Simulation summary

WGe₂Ru (Fm3̄m) by PBEsol -> lowest optical phonon at the zone centre (negative if imaginary) 77.59 cm⁻¹, mean linear thermal expansion coefficient at 300 K 13.65 10⁻⁶/K, mean Grüneisen parameter at 300 K 3.221, heat capacity at constant pressure at 300 K 102.72 J/(mol K), entropy at 298.15 K 157.00 J/(mol K)
NaMnF₃ (sodium manganese trifluoride) (Pnma) by harmonic phonons (r2SCAN+U, with PBEsol+U's Born charges) -> ratio of the lowest phonon gap's upper edge to its lower (1 if there is no gap) by r2SCAN+U 1.05, zero-point energy by r2SCAN+U 42.0 meV per atom, vibrational entropy at 298 K by r2SCAN+U 138.5 J/(mol K), harmonic heat capacity at 298 K by r2SCAN+U 111.0 J/(mol K)
α-tin (Sn) (Fd3̄m) by PBEsol -> heat capacity at constant pressure at 300 K 24.24 J/(mol K), entropy at 298.15 K 44.21 J/(mol K); vs measured: heat capacity = 25.9 J/(mol K) (grey, 298 K), standard entropy = 44.1 J/(mol K) (grey, 298 K)
LaPt2Au3 (P6/mmm), element: La by PET-MAD, harmonic (on a structure that the potential relaxed and DFT didn't) -> ratio of the lowest phonon gap's upper edge to its lower (1 if there is no gap) by a learned potential 1, zero-point energy by a learned potential 17.2 meV per atom, vibrational entropy at 298 K by a learned potential 292.8 J/(mol K), harmonic heat capacity at 298 K by a learned potential 146.4 J/(mol K), mean frequency of La's vibrations by a learned potential 73 cm⁻¹, root-mean-square displacement of La along one axis at 298 K by a learned potential 0.111 Å
zinc-blende ZnO by PET-OMAD-S (machine-learned potential) -> mean linear thermal expansion coefficient at 300 K 3.398 10⁻⁶/K, mean Grüneisen parameter at 300 K 0.513, heat capacity at constant pressure at 300 K 40.46 J/(mol K), entropy at 298.15 K 45.74 J/(mol K); vs measured: ZnO (P63mc): linear thermal expansion coefficient = 3 10⁻⁶/K (ceramic, 298 K, 0.5% porosity), Grüneisen parameter = 0.81; ZnO (wurtzite, P63mc): standard entropy = 43.9 J/(mol K); ZnO (zincite, P63mc): heat capacity = 40.25 J/(mol K) (298 K)
MnAs₂O₆ (P3̄1m) by harmonic phonons (r2SCAN+U, with PBE+U's Born charges) -> vibrational entropy at 298 K by r2SCAN+U 135.9 J/(mol K), lowest phonon among the waves that double the cell (negative if imaginary) by r2SCAN+U 79 cm⁻¹, ratio of the lowest phonon gap's upper edge to its lower (1 if there is no gap) by r2SCAN+U 1, highest phonon at Γ without the LO shift by r2SCAN+U 741 cm⁻¹, most imaginary phonon (negative, or 0 if there is none) by r2SCAN+U 0 cm⁻¹, lowest optical phonon at Γ (negative if imaginary) by r2SCAN+U 171 cm⁻¹
LiPtH₃ (Pm3̄m) by PBEsol, harmonic -> ratio of the lowest phonon gap's upper edge to its lower (1 if there is no gap) by PBEsol 2.54, zero-point energy by PBEsol 109.9 meV per atom, vibrational entropy at 298 K by PBEsol 91.5 J/(mol K), frequency of the octahedra's tilt (negative if imaginary) by PBEsol 182 cm⁻¹
LiAg₂Ge (Fm3̄m) by PET-OMAD-S (machine-learned potential) -> lowest optical phonon at the zone centre (negative if imaginary) 90.43 cm⁻¹, mean linear thermal expansion coefficient at 300 K 25.71 10⁻⁶/K, mean Grüneisen parameter at 300 K 2.392, heat capacity at constant pressure at 300 K 98.80 J/(mol K), entropy at 298.15 K 158.64 J/(mol K)
α-zirconium (Zr) (P6₃/mmc) by PET-OMAD-S (machine-learned potential) -> lowest optical phonon at the zone centre (negative if imaginary) 66.16 cm⁻¹, mean linear thermal expansion coefficient at 300 K 6.705 10⁻⁶/K, mean Grüneisen parameter at 300 K 0.981, heat capacity at constant pressure at 300 K 24.28 J/(mol K), entropy at 298.15 K 39.32 J/(mol K); vs measured: linear thermal expansion coefficient = 5.8 10⁻⁶/K (α (hexagonal)), Grüneisen parameter = 0.9 (high-temperature harmonic limit, corrected to fixed volume, thermal expansion and bulk modulus), heat capacity = 25.4 J/(mol K) (hexagonal, 293 K), standard entropy = 39 J/(mol K) (298 K)
AlB2-type ZrB2 (P6/mmm) by PBEsol with the coupling to phonons -> Sommerfeld coefficient γ 0.73 mJ/(mol K²); vs measured: Sommerfeld coefficient = 0.93 mJ/(mol K²)
CaCu₅ (P6/mmm) by PET-OMAD-S (machine-learned potential) -> lowest optical phonon at the zone centre (negative if imaginary) 90.28 cm⁻¹, mean linear thermal expansion coefficient at 300 K 14.68 10⁻⁶/K, mean Grüneisen parameter at 300 K 1.581, heat capacity at constant pressure at 300 K 144.96 J/(mol K), entropy at 298.15 K 205.62 J/(mol K)
rock-salt LiCl (Fm-3m), at 7.5 GPa by PBEsol -> mean linear thermal expansion coefficient at 300 K 19.73 10⁻⁶/K, mean Grüneisen parameter at 300 K 1.505, heat capacity at constant pressure at 300 K 44.54 J/(mol K), entropy at 298.15 K 46.22 J/(mol K); vs measured: LiCl (Fm-3m) at ambient pressure: Grüneisen parameter = 1.54 (expansion), heat capacity = 48 J/(mol K) (298.15 K, evaluated compilation); LiCl (NaCl structure, Fm-3m) at ambient pressure: linear thermal expansion coefficient = 44.7 10⁻⁶/K (288 K, X-ray); LiCl (cubic, Fm-3m) at ambient pressure: standard entropy = 59.3 J/(mol K) (298 K)
Zr₃Ta₅V₁₆ (P4̄3m) by PBEsol, harmonic -> ratio of the lowest phonon gap's upper edge to its lower (1 if there is no gap) by PBEsol 1, zero-point energy by PBEsol 32.8 meV per atom, vibrational entropy at 298 K by PBEsol 766 J/(mol K)
CaSi₅P₅F₂ (R3m) by a learned potential, harmonic, at constant volume, on a structure that the potential relaxed and DFT didn't -> harmonic heat capacity at 298 K by a learned potential 263 J/(mol K)
ZrGe (Cmcm), element: Ge by r2SCAN, harmonic -> ratio of the lowest phonon gap's upper edge to its lower (1 if there is no gap) by r2SCAN 1, zero-point energy by r2SCAN 32.7 meV per atom, vibrational entropy at 298 K by r2SCAN 62.2 J/(mol K), mean frequency of Ge's vibrations by r2SCAN 182 cm⁻¹, mean force constant of Ge by r2SCAN 154 N/m, root-mean-square displacement of Ge along one axis at 0 K by r2SCAN 0.0381 Å
CsSrBr₃ (cesium strontium bromide) (Cmcm), element: Cs by PBEsol, harmonic -> ratio of the lowest phonon gap's upper edge to its lower (1 if there is no gap) by PBEsol 1, zero-point energy by PBEsol 14.7 meV per atom, vibrational entropy at 298 K by PBEsol 263.0 J/(mol K), harmonic heat capacity at 298 K by PBEsol 123.0 J/(mol K), mean frequency of Cs's vibrations by PBEsol 50 cm⁻¹, root-mean-square displacement of Cs along one axis at 298 K by PBEsol 0.191 Å
CaZrF₆ (calcium hexafluorozirconate) (P2₁/m) by r2SCAN+rVV10, harmonic -> ratio of the lowest phonon gap's upper edge to its lower (1 if there is no gap) by r2SCAN 1, zero-point energy by r2SCAN 54.8 meV per atom, vibrational entropy at 298 K by r2SCAN 171.2 J/(mol K), harmonic heat capacity at 298 K by r2SCAN 165.6 J/(mol K)
Li2NiTiO4 (P2/c) by harmonic phonons (r2SCAN+U, with PBEsol+U's Born charges) -> ratio of the lowest phonon gap's upper edge to its lower (1 if there is no gap) by r2SCAN+U 1, zero-point energy by r2SCAN+U 70.4 meV per atom, vibrational entropy at 298 K by r2SCAN+U 127.2 J/(mol K), harmonic heat capacity at 298 K by r2SCAN+U 149.6 J/(mol K)
BPO₄ (boron phosphate) (I4̄), temperature: 300 by PET-MAD, anharmonic (SCPH), at 300 K, on a structure that the potential relaxed and DFT didn't -> volume at 300 K by SCPH in a learned potential 10.71 Å³ per atom, vibrational entropy at 300 K by SCPH in a learned potential 61.8 J/(mol K); vs measured: volume = 10.38 Å³/atom (diffraction)
Be (beryllium) (P6₃/mmc) by PBEsol -> lowest optical phonon at the zone centre (negative if imaginary) 468.1 cm⁻¹, mean linear thermal expansion coefficient at 300 K 9.994 10⁻⁶/K, thermal expansion coefficient across the c axis at 300 K 11.02 10⁻⁶/K, thermal expansion coefficient along the c axis at 300 K 7.934 10⁻⁶/K, mean Grüneisen parameter at 300 K 1.134, heat capacity at constant pressure at 300 K 15.68 J/(mol K); vs measured: linear thermal expansion coefficient = 12.3 10⁻⁶/K (273 to 373 K), linear thermal expansion coefficient = 12.3 10⁻⁶/K (hcp, in the basal plane, 293 K), linear thermal expansion coefficient = 11.1 10⁻⁶/K (hcp, along c, 323 K, X-ray diffraction), Grüneisen parameter = 1.16, heat capacity = 16.98 J/(mol K) (298 K)
ScCuAl (P6̄2m) by PBEsol, quasi-harmonic to first order, at constant pressure -> heat capacity at constant pressure at 300 K by PBEsol 70.8 J/(mol K)
Al₃P₂Sb (P3m1) by PBEsol -> lowest optical phonon at the zone centre (negative if imaginary) 58.34 cm⁻¹, mean linear thermal expansion coefficient at 300 K 2.938 10⁻⁶/K, thermal expansion coefficient across the c axis at 300 K 3.116 10⁻⁶/K, thermal expansion coefficient along the c axis at 300 K 2.583 10⁻⁶/K, mean Grüneisen parameter at 300 K 0.408, heat capacity at constant pressure at 300 K 129.30 J/(mol K)
cubic niobium-tin by r2SCAN with the coupling to phonons -> Sommerfeld coefficient γ in r2SCAN 36.81 mJ/(mol K²); vs measured: Sommerfeld coefficient = 54 mJ/(mol K²) (0 K, sintered powder, in 52 kG field)
Li₂IrGa (F4̄3m) by PBEsol -> lowest optical phonon at the zone centre (negative if imaginary) 175.4 cm⁻¹, mean linear thermal expansion coefficient at 300 K 12.42 10⁻⁶/K, mean Grüneisen parameter at 300 K 1.430, heat capacity at constant pressure at 300 K 87.76 J/(mol K), entropy at 298.15 K 107.00 J/(mol K)